{"compound": "triclinic K₂Cr₂O₇", "method": "HSE06", "calculated E_gap [eV]": 4.26}
{"compound": "MgNb₆In", "space_group": "Pm-3", "method": "r2SCAN", "formation energy from the elements [eV/atom]": 0.10}
{"compound": "Y₃Co₂Au", "space_group": "P4/mmm", "method": "r2SCAN", "mean Bader charge on yttrium atoms [e]": 1.51, "mean Bader charge on cobalt atoms [e]": -1.47, "mean Bader charge on gold atoms [e]": -1.59}
{"compound": "Sr₂NiWO₆", "space_group": "I4/m", "experiment": "band gap 3.3 eV (powder, UV-vis diffuse reflectance)", "method": "HSE06", "calculated E_gap [eV]": 4.31}